First-principles data

crystal, symmetry, case, functional, electronic heat capacity coefficient γ [mJ/(mol K²)], expt.
NiCu, R-3m, "(10-11) surface, 6.4 Å film", PBEsol+DMFT, 29.96, -
Co3CuAl4, #156, -, PBEsol+DMFT, 43.928, -
VTiNbS6, #146, -, PBEsol+DMFT, 27.603, -
ordered TaW4.5Mo0.5, #164, -, PBEsol+DMFT, 4.560, -
Cr3Co, Cmcm, -, PBEsol+DMFT, 46.40, -
FeB, P-6m2, -, PBEsol+DMFT, 2.668, FeB (Pnma): Sommerfeld coefficient = 10.33 mJ/(mol K²)
Ta4Nb4Mo, #139, -, PBEsol+DMFT, 25.866, -
B20-type MnGe, -, -, PBEsol+DMFT, 33.42, Sommerfeld coefficient = 16 mJ/(mol K²)
K2MgCoH6, #164, -, PBEsol+DMFT, 9.07, -
Cr2FeGa, #216, -, PBEsol+DMFT, 20.012, -
MoTeSe, Pmn21, -, PBEsol+DMFT, 2.466, -
YRhSi, #129, -, PBEsol+DMFT, 5.118, -
NbZr3N4, #47, same cell size and shape as HfZr3N4, PBEsol+DMFT, 6.872, -
RhGa2Al6, #189, -, PBEsol+DMFT, 5.022, -
ZrNi2Si2, #139, -, PBEsol+DMFT, 6.365, -
Sc6Ru5Ge, Immm, "(001) surface, 6.7 Å film", PBEsol+DMFT, 29.26, -